{"formula": "Sr6S5Se", "sg": "C2/m, monoclinic", "case": "+1.5% biaxial strain in the (001) plane", "xc": "HSE", "frequency of the lowest Γ-point optical mode (negative values denote imaginary frequencies) [cm-1]": 91.95}
{"formula": "Ba4SeTe3", "sg": "Pmmm, orthorhombic", "case": "at 1.5 GPa", "xc": "GGA-PBEsol", "frequency of the lowest Γ-point optical mode (negative values denote imaginary frequencies) [cm-1]": 40.46, "direction-averaged optical dielectric constant": 6.300, "directionally averaged long-wavelength refractive index": 2.510}
{"formula": "AlClBr2", "sg": "P1", "xc": "r2SCAN+D3(BJ)", "frequency of the lowest Γ-point optical mode (negative values denote imaginary frequencies) [cm-1]": 76.44}
{"formula": "AgCuZnTiSe4", "sg": "I-4", "xc": "PET-OMat-S (machine-learned potential)", "frequency of the lowest Γ-point optical mode (negative values denote imaginary frequencies) [cm-1]": 41.87}
{"formula": "rock-salt PbSe", "sg": "Fm-3m, cubic", "case": "+4.5% shear strain between [110] and [001]", "xc": "r2SCAN+rVV10", "frequency of the lowest Γ-point optical mode (negative values denote imaginary frequencies) [cm-1]": 28.47}
{"formula": "CaLaAgGa", "sg": "F-43m, cubic", "xc": "HSE", "frequency of the lowest Γ-point optical mode (negative values denote imaginary frequencies) [cm-1]": 71.57}
{"formula": "HgIn4As4S", "sg": "R3m, rhombohedral", "xc": "PET-OMAD-S (machine-learned potential)", "frequency of the lowest Γ-point optical mode (negative values denote imaginary frequencies) [cm-1]": 21.66}
{"formula": "K4SSe", "sg": "P4/mmm", "xc": "r²SCAN", "frequency of the lowest Γ-point optical mode (negative values denote imaginary frequencies) [cm-1]": 77.51, "c-axis phonon thermal conductivity κph at T = 300 K [W/m-K]": 2.442, "average lattice thermal conductivity of the isotopically pure crystal at 300 K [W/m-K]": 2.684}
{"formula": "L12 Ni3Ga", "xc": "GGA-PBEsol", "frequency of the lowest Γ-point optical mode (negative values denote imaginary frequencies) [cm-1]": 181.4}
{"formula": "wolframite-type MgWO4", "case": "+1.6% biaxial strain in the (001) plane, other dimensions held", "xc": "GGA-PBEsol", "frequency of the lowest Γ-point optical mode (negative values denote imaginary frequencies) [cm-1]": 89.75, "direction-averaged optical dielectric constant": 4.354, "directionally averaged long-wavelength refractive index": 2.087, "lab value": "unstrained MgWO4 (P2/c): refractive index 2.2027 (at 633 nm, greatest principal value, prism coupler)"}
{"formula": "SrZrSi2O7", "sg": "C2, monoclinic", "case": "+2% biaxial strain in the (001) plane", "xc": "r2SCAN+D3(BJ)", "frequency of the lowest Γ-point optical mode (negative values denote imaginary frequencies) [cm-1]": 49.00, "direction-averaged optical dielectric constant": 3.193, "directionally averaged long-wavelength refractive index": 1.787}
{"formula": "SrHOI", "sg": "P63mc, hexagonal", "case": "-3% biaxial strain in the (0001) plane", "xc": "GGA-PBEsol", "frequency of the lowest Γ-point optical mode (negative values denote imaginary frequencies) [cm-1]": 28.73, "direction-averaged optical dielectric constant": 3.746, "directionally averaged long-wavelength refractive index": 1.935, "optical birefringence (extraordinary minus ordinary)": -0.029}